Calculated properties

crystal, symmetry, functional, result, experiment
MgTeO₄, #60, HSE06, calculated least direct gap 3.91 eV; calculated band gap with spin-orbit coupling 3.90 eV; calculated least direct gap with spin-orbit coupling 3.92 eV, -
LiTlSnF₄, #11, HSE06, calculated least direct gap 3.85 eV; calculated band gap with spin-orbit coupling 3.70 eV; calculated least direct gap with spin-orbit coupling 3.83 eV, -
TlCeP2S6, P21/c, HSE06, calculated least direct gap 3.57 eV, -
stibiocolumbite (NbSbO₄), -, "r2SCAN+rVV10, corrected for spin-orbit coupling", calculated least direct gap 2.97 eV, "band gap = 3.1 eV (powder, diffuse reflectance)"
K₃BeZr₆Cl₁₅, #15, r2SCAN+rVV10, calculated least direct gap 1.13 eV, -
YRhTeO6, P-31c, r2SCAN, calculated least direct gap 2.62 eV; calculated band gap with spin-orbit coupling 2.58 eV, -
Ce₂(C₃H₂O₆)₃·6H₂O, #155, r2SCAN+rVV10, calculated least direct gap 1.11 eV, -
VRhP, #62, r2SCAN, calculated least direct gap 0.21 eV, -